r²SCAN gives TaVNiPt (Pmmm) an absolute value of the nuclear quadrupole coupling constant of vanadium of 3.63 MHz, a highest V NQR frequency of 0.763 MHz, a zz component of the Ni electric-field-gradient tensor in its principal axis system of -2.59 ×10²¹ V/m², an EFG asymmetry parameter η at the Ni site of 0.18, an absolute value of the nuclear quadrupole coupling constant of nickel of 10.1 MHz and a highest Ni NQR frequency of 5.09 MHz.

r²SCAN predicts that Zn2Sb (C2/m) (remark: elastically unstable) has a density of 7.02 g/cm³.

PET-OMAD-S+D3(BJ) (machine-learned potential) predicts that Li2AgAuZrS4 (I222) (remark: without LO-TO splitting) has a highest optical phonon frequency at Γ of 479 cm-1.

r2SCAN+rVV10 predicts that scheelite-type NH4ReO4 has a convex hull distance ΔE_hull of 0.0 meV per atom, a cohesive energy of 4.54 eV per atom, a density of 4.12 g/cm³ and a formation energy with SOC of -1.178 eV per atom. Experiment gives NH4ReO4 (I41/a) a density of 3.97 g/cm³ and a formation enthalpy of -1.011 eV per atom.

GGA-PBEsol predicts that Na2SrGeBr6 (R3) has a G_Hill of 7.67 GPa, a polycrystalline Young's modulus (Hill) of 20.61 GPa, a stiffness matrix element C11 of 30.78 GPa, a stiffness matrix element C12 of 17.30 GPa and a stiffness matrix element C13 of 17.83 GPa.

r2SCAN+rVV10 predicts that Ag2TeS (P1) has a volume per atom of 23.6 Å³/atom.

r2SCAN+U gives V2O3F (Cmcm) a zz component of the F electric-field-gradient tensor in its principal axis system of -7.05 ×10²¹ V/m² and an EFG asymmetry parameter η at the F site of 0.13.

r²SCAN predicts that AgAsSe (Pna2_1) has a calculated minimum direct energy gap of 1.12 eV.

r²SCAN predicts that the (001) surface of YbPdIn2 (Cmcm) (ending in In over YbPd) has a workfunction of 4.15 eV.

r2SCAN+rVV10 predicts that melt-quenched amorphous Hf0.87Si0.13O1.797N0.135 (remark: a learned potential made the glass) has a minimum thermal conductivity κ_min at 300 K from the Cahill model of 0.94 W m⁻¹ K⁻¹, a κ_min (Cahill-Pohl, high-T limit) of 1.0 W m⁻¹ K⁻¹, a longitudinal sound speed cL of 4.94 km/s and a transverse sound velocity of 2.55 km/s.

r2SCAN + spin-orbit coupling predicts that CB electrons in Y3In3HfSe8 (R-3m) (remark: The undoped crystal's own electrons and holes change the coefficient by 10 μV/K or more up to 10¹⁹ per cm³ at 600 K and up to 10¹⁹ at 900 K, and the second set's often at heavier doping and lower temperature too. Those values, of which some even have their sign reversed, hang on the gap, and on giving electrons and holes the same relaxation time. r2SCAN usually makes a gap too narrow. HSE06 gives these bands a gap of 0.60 eV) has an absolute Seebeck coefficient S(T = 900 K) at doping level N = 1e+18 cm⁻³ of 90 μV/K, an absolute Seebeck coefficient S(T = 900 K) at doping level N = 1e+19 cm⁻³ of -90 μV/K, an absolute Seebeck coefficient S(T = 900 K) at doping level N = 1e+20 cm⁻³ of -217 μV/K and an absolute Seebeck coefficient S(T = 900 K) at doping level N = 1e+21 cm⁻³ of -85 μV/K.

r2SCAN shifted to the HSE06 gap gives Ba2CuO2F (R-3m) a refractive index for 589 nm light polarised normal to the c axis of 1.90 and a nc(589 nm) of 1.81.

r2SCAN+D3(BJ) predicts that the Cu2GeO3(010) surface (Cc) (film thickness 10.6 Å) has an E_vac − E_VBM of 6.18 eV.

r²SCAN predicts that Pt2InGa (P2_1/m) has an absolute value of the nuclear quadrupole coupling constant of gallium of 20.7 MHz and a highest Ga NQR frequency of 10.4 MHz.

r2SCAN+rVV10 predicts that SrB2O3(OH)2 (P2/c) has a compression modulus of 105 GPa.

rVV10 gives YSeI (Pmmn) ((001) biaxial strain, ε = -2%) an elastic strain energy of 7.088 meV per atom and a mean biaxial stress (tension positive) of -1.614 GPa.

HSE gives PbVI4 (C2/m) a calculated minimum direct energy gap of 2.93 eV and a calculated band gap in the presence of spin-orbit coupling of 2.49 eV.

r2SCAN+rVV10 predicts that Hg2(H2S)(SH) (P1) has a DOS(EF) (with SOC) of 0.07 per eV per atom.

r²SCAN gives La2ZnGa3Al4 (P-4m2) a DOS at the Fermi level of 0.39 per eV per atom.

r²SCAN predicts that Pd7InSi2 (I4/mmm) has a bare intraband plasma frequency ħω_p of 4.86 eV, a minimum unscreened plasma energy over polarizations of 4.68 eV, a plasmonic quality factor −ε1/ε2 at 633 nm of 0.35, a solar absorptance of an opaque sample of 37 %, a luminous transmittance T_lum for a 10 nm thin film of 26 % and a width of the hyperbolic region of 0.00 eV.

r2SCAN + spin-orbit coupling gives electrons in Sr2SnSe3 (Immm) an absolute Seebeck coefficient S(T = 300 K) at doping level N = 1e+18 cm⁻³ of -503 μV/K, an absolute Seebeck coefficient S(T = 300 K) at doping level N = 1e+19 cm⁻³ of -307 μV/K, an absolute Seebeck coefficient S(T = 300 K) at doping level N = 1e+20 cm⁻³ of -126 μV/K and an absolute Seebeck coefficient S(T = 300 K) at doping level N = 1e+21 cm⁻³ of -34 μV/K.

r²SCAN predicts that Ta4MoRh (P4/mmm) has a volume-specific absorption cross-section σ_abs/V of a small sphere in H₂O (400–700 nm) of 12 μm²/μm³ and a volume-specific absorption cross-section σ_abs/V of a small sphere in H₂O (700–1350 nm) of 3.5 μm²/μm³.

r2SCAN+U gives spinel Mn2FeO4 (I4_1/amd) a density of 4.93 g/cm³.

r2SCAN+rVV10 gives Fr2RbCmCl6 (Fm-3m) an absolute local spin moment on curium including SOC of 6.48 Bohr magnetons and a total spin magnetic moment with spin-orbit coupling of 6.83 μB per formula unit.